Calculated properties

Q: What does r2SCAN give for NaInCl4 (space group I-4) (remark: doubtful: two programs disagree under PBEsol)?
A: The lowest optical phonon at the zone centre (negative if imaginary) is 35.81 cm⁻¹.

Q: What does r2SCAN give for La2Rh (space group Cmcm)?
A: The width of hyperbolic range is 0.00 eV and the mean interband ε2 from 800 to 2500 nm is 44.

Q: What does r2SCAN give for Ba8PdPt4 (space group Cm)?
A: The nearest neighbours (Ba–Pt) is 3.06 Å and the nearest neighbours (Ba–Pd) is 3.15 Å.

Task: estimate the evGW@r2SCAN result for C8H10INO (space group P-1).
Answer: calculated smallest direct gap 5.767 eV

Task: estimate the r2SCAN with HSE06 band edges result for N on P's site in NaP (space group P212121) (site 4a at 0.11 0.56 0.53, in the growth that favours it most).
Answer: formation energy with Fermi level at valence band top (charge +2) 1.82 eV, formation energy with Fermi level at valence band top (charge +1) 1.68 eV, formation energy with Fermi level at valence band top (charge 0) 1.83 eV, formation energy with Fermi level at valence band top (charge -1) 3.18 eV and formation energy with Fermi level at valence band top (charge -2) 4.78 eV

Task: estimate the r2SCAN shifted to the HSE06 gap result for BiCaO5V (space group P21/c).
Answer: refractive index at long wavelengths 2.00, electronic permittivity 4.00, refractive index at 589 nm 2.06, birefringence at long wavelengths 0.057, birefringence at 589 nm 0.070 and Abbe number 24

Task: estimate the r2SCAN result for WNi2Rh2 (space group C2/m).
Answer: field gradient Vzz (Rh) -4.46 ×10²¹ V/m² and field gradient's asymmetry (Rh) 0.58

Task: estimate the r2SCAN result for InNi4Zr (111) (space group F-43m) (another cut).
Answer: surface energy 1.99 J/m²

Task: estimate the PET-OMAD-S (machine-learned potential) result for RuTa (space group P4/nmm).
Answer: volume 15.7 Å³ per atom
Experiment gives RuTa (P4/mmm) a volume of 15.79 Å³/atom (diffraction).

Task: estimate the r2SCAN result for F12Ga3Rb2Tl (space group R-3m).
Answer: energy above hull 13 meV/atom, cohesive energy 4.14 eV/atom, density 4.76 g/cm³ and formation energy with spin-orbit coupling -2.870 eV/atom

Task: estimate the r2SCAN+rVV10 result for CrIrTe (space group Amm2).
Answer: net spin moment (with spin-orbit coupling) 0.29 μB per formula unit

Q: What does r2SCAN give for a Mg substitutional on Mn (MgMn) in Ge6Ir7Mn4 (space group Im-3m) (1 in 8) (remark: not the ground state)?
A: The lattice constant a is 8.044 Å, the mean distance from the doped site to its 12 nearest neighbours is 2.884 Å and the change in volume per atom is 0.257 %.